Simulation summary

[AFQMC on the volume (with the RPA's size correction)] orthorhombic YScO3 (yttrium orthoscandate) (No. 62): bulk modulus by AFQMC = 182.4 GPa, volume by AFQMC = 12.18 Å³ per atom, correction by AFQMC to the volume = -0.6 %
[AFQMC on the volume (with the RPA's size correction)] Si (elemental silicon): bulk modulus by AFQMC = 99.6 GPa, volume by AFQMC = 20.05 Å³ per atom, correction by AFQMC to the volume = -0.6 %; vs measured: bulk modulus 98 GPa (cubic diamond, 298 K), volume 20.02 Å³/atom (298 K, diffraction)
[AFQMC on the volume (with the RPA's size correction)] CaZn2N2 (P-3m1): bulk modulus by AFQMC = 136.9 GPa, volume by AFQMC = 12.35 Å³ per atom, correction by AFQMC to the volume = 0.8 %